HISS+SOC predicts that In₂S₂Se (space group Cc) has a volume of 28.0 Å³ per atom.

HSE06 gives chalcopyrite CuAlS₂ (space group I4̄2d) ((110) in-plane biaxial strain of -1.5%) a volume of 18.3 Å³ per atom. In the lab, unstrained CuAlS2 (I-42d) shows a volume of 18.38 Å³/atom (diffraction).

r2SCAN predicts that Zr₄PdHg (space group P4/mmm) has a volume of 21.2 Å³ per atom.

PBEsol predicts that Pb3SnSe2Te2 (space group P4/mmm) has a volume of 30.5 Å³ per atom.

r2SCAN predicts that BaAl₃Ge (space group I4mm) has a volume of 23.1 Å³ per atom.

PBEsol predicts that Hf₂Zr₂CuZnGa₂ (space group R3m) (SL with (m, n) = (4, 4)) has a volume of 17.5 Å³ per atom.

rev-vdW-DF2 gives CSe₂ (space group Cmce) a volume of 28.2 Å³ per atom.

r2SCAN gives B2 ScRh (space group Pm3̄m) a volume of 16.5 Å³ per atom. In the lab, it shows a volume of 16.45 Å³/atom (diffraction).

r2SCAN predicts that TiCuAl (space group P6̄2m) has a volume of 14.4 Å³ per atom.

vdW-DF2 predicts that Sn₃TeS₃Se₂ (space group P3m1) has a volume of 28.9 Å³ per atom.

r2SCAN predicts that SrCu4F12 (space group Im-3) has a volume of 13.1 Å³ per atom.

PBEsol predicts that Rb₂SBr₄ (space group I4/mmm) has a volume of 36.4 Å³ per atom.